DFT results

As measured, GaSe (phase not stated) has an electron mass of 1.6 m_e (along c).
Task: estimate the r2SCAN result for GaSe (Pnnm).
Answer: average electron effective mass 0.32 m0

Task: estimate the r2SCAN result for La4Pd12Sb (Im-3m) (no spin).
Answer: V/N 19.4 Å³/atom

Q: What does PBEsol, from the optical spectrum give for Pd₃Sn₂Se₂ (R3̄m) (wavelength: 633, thickness: 10)?
A: The Drude plasma frequency is 3.02 eV.

Task: estimate the r2SCAN result for CsZr₂AsTe₂ (P6₃/mmc) (spin polarization neglected).
Answer: bulk modulus B 53 GPa

Q: What does r²SCAN+rVV10 give for TlSnBr₂F (Imm2)?
A: The ρ_calc is 6.08 g/cm^3, the formation energy with respect to competing phases is 37 meV per atom and the cohesive energy is 3.28 eV/atom.

Task: estimate the PBE result for BaCuSnTe₄ (I4̄).
Answer: ρ_calc 5.836 g/cm^3, mean NN distance 2.808 angstrom, a-axis length 8.867 angstrom, cell parameter along the c axis 6.007 angstrom and average nearest-neighbor distance at the 4-coordinate Cu site 2.643 angstrom

Q: What does PET-MAD-S 1.6 (machine-learned potential) give for B2 TiOs (Pm3̄m)?
A: The longitudinal acoustic velocity (polycrystalline average) is 5.045 km s⁻¹, the transverse elastic wave velocity in the polycrystal is 2.697 km s⁻¹ and the Debye characteristic temperature from elastic data is 365.8 K.

Q: What does PBEsol give for AlBAs2 (P-4m2) (at 2 GPa)?
A: The lowest zone-center optical phonon frequency (negative if imaginary) is 112.7 cm^-1, the mean κ_lat (T = 300 K) is 81.46 W/m·K, the 300 K lattice thermal conductivity (LTC) transverse to the c axis is 89.47 W/m·K, the lattice thermal conductivity κL along c at 300 K is 65.45 W/m·K and the average lattice thermal conductivity of the isotopically pure crystal at 300 K is 82.60 W/m·K.

Task: estimate the PBE result for Bi₂RuFeO₆ (R3) (uniaxial strain ε = -3% along [0001]).
Answer: V/N 12.6 Å³/atom

In the lab, unstrained Sn (I41/amd) shows a Poisson's ratio of 0.33 (293 K, annealed). In the lab, unstrained Sn (β, I41/amd) shows a shear modulus of 18.4 GPa (293 K) and a Young's modulus of 54 GPa.
Task: estimate the PBEsol result for alpha-Sn ((110) plane strained biaxially by +1.6%).
Answer: DOS near EF (about ±0.2 eV) 0.084 states/eV per atom, G_VRH 21.33 GPa, polycrystalline Young's modulus (Hill) 53.89 GPa, total energy per atom referenced to zero strain 3.745 meV per atom, half-trace of the in-plane stress tensor (compression negative) 1.210 GPa and νH 0.263

In the lab, Mg (P63/mmc) shows a volume of 23.79 Å³/atom (diffraction).
Task: estimate the MEAM (force field) result for Mg (Fm-3m).
Answer: V/N 23.2 Å³/atom

Task: estimate the r²SCAN+rVV10 result for LiClO₄ (I4̄2m).
Answer: net spin moment 0.00 μB/atom

Experimentally, CaTe (B1, Fm-3m) has a density of 4.33 g/cm³. Experimentally, CaTe (Fm-3m) has a cohesive energy of 3.43 eV per atom (heats of formation).
Task: estimate the r²SCAN+rVV10 result for CaTe (F4̄3m).
Answer: ρ_calc 3.19 g/cm^3 and cohesive energy 3.96 eV/atom

Q: What does r2SCAN give for GdO(OH) (P4/nmm)?
A: The E_form is -2.65 eV/atom.

Task: estimate the PBEsol result for MgZnH₃F (Amm2).
Answer: lowest zone-center optical phonon frequency (negative if imaginary) 45.51 cm^-1

Q: What does r2SCAN give for Li₂MgSi (Fm3̄m)?
A: The resistivity ρ at 300 K is 23.9 μΩ cm.

Q: What does r²SCAN+rVV10 give for PdICl (Pc)?
A: The computed difference between the minimum direct gap and the fundamental band gap of the freestanding monolayer is 0.29 eV, the IP of the freestanding monolayer is 5.96 eV, the vacuum level offset ΔE_vac between the two sides of an isolated layer is 1.33 eV, the computed bandgap difference ΔEg (isolated layer minus bulk crystal) is 0.21 eV and the total magnetic moment per area of an isolated single layer is 0 μB per nm².

Task: estimate the PBEsol result for ZrTcSi (P6̄2m).
Answer: ρ_calc 7.66 g/cm^3 and density of states at the Fermi energy 0.31 per eV per atom

Q: What does PBEsol give for a (001) slab of Pd (t ≈ 10 Å, outermost Pd atoms replaced with Co)?
A: The DOS near EF (about ±0.2 eV) is 1.305 states/eV per atom, the spin polarization near the Fermi level is -72.64 % and the largest local spin magnetic moment μ_spin is 2.066 Bohr magnetons.

Q: What does r2SCAN give for ZnAl₇ (Fm3̄m)?
A: The net spin moment is 0.00 μB/atom.

Task: estimate the r²SCAN+U result for Cs₃CoO₃(O₂) (Ima2).
Answer: highest magnetic moment on any atom 2.83 Bohr magnetons, magnetization 0.00 T and energy of the lowest non-ferromagnetic order relative to the ferromagnetic state -266 meV per magnetic atom

Q: What does r2SCAN give for the (111) surface plane of AcH₂ (Fm3̄m) (d_slab = 16.9 Å)?
A: The extent of the slab's atomic coordinates along the surface normal is 15.36 angstrom and the minimum distance between any two atoms is 2.441 angstrom.

Q: What does r2SCAN give for Co6NiRhH2 (Fm-3m)?
A: The highest magnetic moment on any atom is 1.72 Bohr magnetons, the magnetization is 1.49 T, the magnitude of the spin polarization at the Fermi level is 71 % and the energy of the lowest non-ferromagnetic order relative to the ferromagnetic state is 76 meV per magnetic atom.

Q: What does rev-vdW-DF2 give for CuAlGeS4 (I-4)?
A: The net spin moment is 0.00 μB/atom.

Q: What does an optimally tuned hybrid (PBE-based, with a spin-orbit correction) give for K₂TlAs₅S₉ (P1)?
A: The computed Eg^dir − Eg (optimally tuned hybrid) is 0.03 eV.

Task: estimate the r²SCAN+rVV10 result for CsAlTi2O6 (P-1).
Answer: rigidity modulus 40 GPa and tensile modulus 104 GPa

Task: estimate the G0W0@r²SCAN result for BaAuTeF (Cmme) (start: r²SCAN).
Answer: minimum direct G0W0 band gap (r2SCAN starting point) 2.76 eV and G₀W₀/r²SCAN gap difference Eg(direct) − Eg(fundamental) 0.01 eV

Q: What does PET-OMAD-S (machine-learned potential) give for B2 TiRu (Pm3̄m)?
A: The bulk modulus B is 206 GPa.

Task: estimate the r2SCAN result for HfNi₆Be₆ (C2/m).
Answer: ρ_calc 7.46 g/cm^3, formation energy with respect to competing phases 111 meV per atom, cohesive energy 4.74 eV/atom and density of states at the Fermi energy 0.43 per eV per atom

Q: What does perturbation theory (r²SCAN) give for sulvanite Cu3NbS4 (P-43m) (temperature: 600, bands: hse06, carriers: electrons, doping: 21)?
A: The optical dielectric constant (AMSET input) is 6.3.

Task: estimate the r2SCAN result for the (010) surface plane of ordered Mg₀.₅Zn₀.₅O (C2/m) (d_slab = 6.0 Å).
Answer: γ_surf 1.99 J/m2

Q: What does HSE06 give for Cs2Po (Fm-3m)?
A: The computed smallest direct gap is 2.61 eV.